We ran r2SCAN on LaYO2Se in P2_1/m and found that its mean phonon frequency (La) is 140 cm-1, its mean phonon frequency (Y) is 179 cm-1, its mean phonon frequency (O) is 399 cm-1 and its mean phonon frequency (Se) is 113 cm-1.

When K2TlScF6 in R-3 is calculated with r2SCAN, the energy above hull is 23 meV/atom, the cohesive energy is 4.62 eV/atom, the density is 3.98 g/cm³ and the formation energy with spin-orbit coupling is -3.294 eV/atom.

We ran r2SCAN on Si6MoWCo4 in I4/mmm and found that its density of states within about 0.4 eV of the Fermi level is 0.684 states/eV per atom.

When MgCo4Al8 in I4/mmm is calculated with r2SCAN, the interband ε2 (3 eV) is 16 and the interband ε2 (5 eV) is 12.

When Y4MgZn in P4/mmm is calculated with r2SCAN, the resistivity times mean free path along worst axis is 67.8 ×10⁻¹⁶ Ω m².

When C(O) (next to 1 In and 2 Ta) in wolframite InTaO4 in P2/c (1 out of 16) is calculated with r2SCAN, the substitution energy is 8.33 eV.

When B on Si's site in Mg3Al2Si3O12 in Ia-3d (in the growth that favours it most) is calculated with r2SCAN with HSE06 band edges (remark: further charges may be stable), the formation energy with Fermi level in mid gap is 0.70 eV.

When Au3BiTe4 in I4/mmm is calculated with r2SCAN, the energy of formation is 0.00 eV per atom.

We ran r2SCAN on Mg5Au2In2 in Cmce and found that its mean Bader charge (Mg) is 1.52 e, its mean Bader charge (Au) is -2.39 e and its mean Bader charge (In) is -1.40 e.

When Cd3SnO in Pm-3m is calculated with HSE06, the volume is 20.4 Å³ per atom.

When Rb2PtC6N6 in P-31m is calculated with SevenNet-l3i5+D3(BJ) (machine-learned potential), the energy of formation is -0.04 eV per atom.

We ran G0W0+BSE on PNO2F6 in C2/m and found that its binding energy of the lowest direct exciton is 3.199 eV, its energy of the lowest bright exciton is 7.559 eV and its refractive index at 589 nm with excitons is 1.370.

We ran r2SCAN+rVV10 on C10H8CdN2O4S in P-42_1m and found that its energy above hull is 237 meV/atom, its cohesive energy is 5.01 eV/atom and its density is 2.18 g/cm³.

When a neutral Te vacancy in La8PTe4S3 in R-3m (site 3b at 0 0 0.5, Te-rich) is calculated with r2SCAN+rVV10, the unrelaxed formation energy is 4.37 eV.

When a-C0.58H0.32Si0.1 (ρ = 2.470 g/cm³) is calculated with r2SCAN+rVV10 (remark: a learned potential made the glass; the glass is under strong stress), the harmonic heat capacity (100 K) is 0.165 J/(g K), the harmonic heat capacity (150 K) is 0.328 J/(g K), the harmonic heat capacity (200 K) is 0.498 J/(g K), the harmonic heat capacity (250 K) is 0.667 J/(g K), the harmonic heat capacity (300 K) is 0.832 J/(g K) and the harmonic heat capacity (400 K) is 1.13 J/(g K).

We ran r2SCAN on Pd2Pt6In in C2/m and found that its resistivity times mean free path along worst axis is 8.83 ×10⁻¹⁶ Ω m².

We ran r2SCAN on Tl2MnGaO6 in P1 and found that its electrons per atom (filled shells, Tl 6s) is 0.8, its band centre from the valence band top (filled shells, Tl 6s) is -6.52 eV, its electrons per atom (filled shells, Tl 6p) is 0.7, its band centre from the valence band top (filled shells, Tl 6p) is -4.26 eV, its electrons per atom (filled shells, Mn 3d) is 4.9 and its band centre from the valence band top (filled shells, Mn 3d) is -3.22 eV.

When amorphous C41Si30H20N9 at 2.098 g/cm³ is calculated with r2SCAN+rVV10 (remark: a learned potential made the glass; this method failed its lab check; its conductivities tend to be low), the Allen-Feldman thermal conductivity (100 K) is 0.344 W/(m K), the Allen-Feldman thermal conductivity (150 K) is 0.523 W/(m K), the Allen-Feldman thermal conductivity (200 K) is 0.649 W/(m K), the Allen-Feldman thermal conductivity (250 K) is 0.736 W/(m K), the Allen-Feldman thermal conductivity (400 K) is 0.873 W/(m K) and the Allen-Feldman thermal conductivity (500 K) is 0.916 W/(m K).

We ran r2SCAN on K2TiSnO4 in Pmmn and found that its quadrupole coupling size (Ti) is 28.9 MHz, its highest NQR line (Ti) is 6.18 MHz, its field gradient Vzz (Sn) is -27.2 ×10²¹ V/m² and its field gradient's asymmetry (Sn) is 0.41.

We ran r2SCAN+rVV10 on C16H11NO3 in P-1 and found that its volume is 9.6 Å³ per atom.

We ran HSE06 + spin-orbit coupling on Ag3SbSe2S2 in C2 and found that its undoped carriers of each sign (600 K) is 6.4e+14 per cm³ and its undoped carriers of each sign (900 K) is 5.2e+16 per cm³.

When K2AlH5 in P4/mmm is calculated with LDA, the energy of formation is -0.33 eV per atom.

When the tetragonal SrS2(001)/tetragonal BiOCl(001) interface is calculated with r2SCAN+rVV10 with HSE06 band edges, the valence offset (film less substrate) is 2.67 eV and the conduction offset (film less substrate) is 1.68 eV.

When TlAsF6 in R-3 is calculated with PBEsol, the mean electronic relative permittivity is 2.422, the long-wavelength refractive index (mean over directions) is 1.556 and the birefringence (extraordinary less ordinary index) is 0.031.

When Y6MgZn2 in Immm is calculated with r2SCAN, the net moment is 0.00 μB per atom.

We ran HSE06 on Cr on V's site in LaV3O9 in P21/m (site 4f at 0.44 0.57 0.3) and found that its transition level above valence band (+1/0) is 1.62 eV, its transition level below conduction band (+1/0) is 2.58 eV, its transition level above valence band (0/-1) is 2.82 eV and its transition level below conduction band (0/-1) is 1.39 eV.

When MnPtSn (F-43m) is measured, the volume is 20.48 Å³/atom (diffraction). When half-Heusler MnPtSn in F-43m is calculated with RPBE, the volume is 20.6 Å³ per atom.

We ran r2SCAN on Pd6InSb2 in P-62m and found that its absorption of a small sphere in water (400 to 700 nm) is 20 μm²/μm³ and its absorption of a small sphere in water (700 to 1350 nm) is 3.9 μm²/μm³.

When a Cu7MnFe10O24(010) slab in C2/m is calculated with r2SCAN, the surface energy is 1.43 J/m².

We ran HSE06 on NbMo2Te2Se4 in P3m1 and found that its sizes of the largest moments within atomic spheres (Nb) is 0.40 μB and its sizes of the largest moments within atomic spheres (Te) is 0.12 μB.

When the tetragonal InGaAs2(100) [zincblende (110)]/tetragonal AlGaAs2(112) [zincblende (110)] interface, lattice match 4 is calculated with r2SCAN+rVV10 (remark: not checked against measurements), the valence offset (film less substrate) is 0.37 eV and the conduction offset (film less substrate) is -0.77 eV.

When a-Ti0.39Nb0.25Ge0.18La0.18O2.035 is calculated with r2SCAN+rVV10 (remark: a learned potential made the glass), the density is 4.708 g/cm³, the Young's modulus is 88.615 GPa, the mean coordination of the cations is 5.756, the mean bond length is 2.067 Å and the formation energy is -3.004 eV/atom.